{"formula": "Ga (Cmce, for ⁶⁹Ga, at 285 K, by nuclear quadrupole resonance, for Ga)", "source": "measured", "quadrupole coupling [MHz]": 21.648}
{"formula": "KNbO3 (Amm2, for ⁹³Nb, for Nb)", "source": "measured", "quadrupole coupling [MHz]": 23.1}